WYSrNaO$_6$ (F-43m) was studied in HSE06, where its computed energy gap equals 3.96 eV.
wolframite NbInO$_4$ was studied in HSE06, where its computed energy gap equals 4.84 eV.
When unstrained Li3Sb (β, Fm-3m) is measured, the band gap is 1.25 eV. Within GW (G0W0 from PBEsol), cubic Li$_3$Sb (+0.8% uniaxial deformation along [110]) is found to have a computed energy gap of 1.24 eV.
SnCdO$_2$ (P4mm) was studied in LDA, where its computed energy gap equals 0.46 eV.
Within PBE0@PBE, PbAg$_2$O$_2$ (C2/c) (+3% (001) biaxial strain) is found to have a computed energy gap of 3.32 eV.
GaYN$_2$ (P-4m2) (biaxially strained by +1.5% in the (110) plane, cell otherwise fixed) was studied in LAK, where its computed energy gap equals 1.00 eV.
Within PBE, KCu2Au4 (P4/mmm) is found to have a computed energy gap of 0.00 eV.
MgZnZr2O6 (Cm) was studied in HSE06@PBE, where its computed energy gap equals 4.83 eV.
Experimentally, ZnS (sphalerite, F-43m) at ambient pressure has a band gap of 3.6 eV. zincblende ZnS (under an applied pressure of 6 GPa) was studied in GW (G0W0 from PBE), where its computed energy gap equals 3.68 eV.
Within GW (G0W0 from PBE), Mg$_2$CaAs$_2$ (P-3m1) (-0.75% (0001) biaxial strain) is found to have a computed energy gap of 2.09 eV.
Within r2SCAN, HgRbAs (P6$_3$/mmc) is found to have a computed energy gap of 0.00 eV.
Within HSE06, AcRbS$_2$ (P6$_3$/mmc) is found to have a computed energy gap of 3.79 eV.
K9Y4Sb7 (R3m) was studied in r2SCAN, where its computed energy gap equals 0.89 eV.
Within HSE06, PtK$_2$C$_2$ (P-3m1) is found to have a computed energy gap of 1.64 eV.
Within DD-RSH-CAM with spin-orbit coupling, NaGeB3 (Cm) is found to have a computed energy gap of 2.56 eV.
BiSb (Imm2) was studied in HSE06, where its computed energy gap equals 0.00 eV.
Within HSE03, PbAs2O6 (P-31m) is found to have a computed energy gap of 3.31 eV.
Experiment gives InSe (phase not stated) a band gap of 1.32 eV (0 K). monoclinic InSe was studied in HSE06@PBE, where its computed energy gap equals 1.55 eV.
Experimentally, Si (P63/mmc) has a band gap of 1.2 eV (4-layer polytype, optical transmission). Within HSE06, hexagonal diamond Si (P6$_3$/mmc) is found to have a computed energy gap of 1.09 eV.
monazite-type CaSO$_4$ was studied in DD-RSH-CAM, where its computed energy gap equals 10.83 eV.
Within HSE06, HgCsO (I4/mmm) is found to have a computed energy gap of 2.56 eV.
Within HSE06, Sr2MgAs2 (Cmc21) is found to have a computed energy gap of 1.84 eV.
Within HSE06, Sc$_2$AgS$_3$Cl (P3m1) is found to have a computed energy gap of 0.51 eV.
Mn$_3$C (I-4) (nonmagnetic calculation) was studied in r2SCAN, where its computed energy gap equals 0.00 eV.
SnZrSr$_2$O$_6$ (P2$_1$/c) was studied in HSE06, where its computed energy gap equals 5.94 eV.
Hf$_2$SrBaO$_6$ (Pmc2$_1$) was studied in HSE06, where its computed energy gap equals 5.48 eV.
CeAg2Br6 (P-31m, No. 162) was studied in HSE06, where its computed energy gap equals 1.63 eV.
Within r2SCAN+rVV10, ThSb$_2$ (P4/nmm) is found to have a computed energy gap of 0.00 eV.
LuRb$_3$Ge$_3$O$_9$ (Pnma) was studied in r2SCAN, where its computed energy gap equals 3.75 eV.
HgAuMn$_2$ (Fm-3m) was studied in r2SCAN, where its computed energy gap equals 0.00 eV.
Within GLLB-SC, K2NiF4-type SnBa$_2$O$_4$ (+0.8% uniaxial deformation along [001]) is found to have a computed energy gap of 5.18 eV.
Within r2SCAN, KCN (I4mm) is found to have a computed energy gap of 5.16 eV.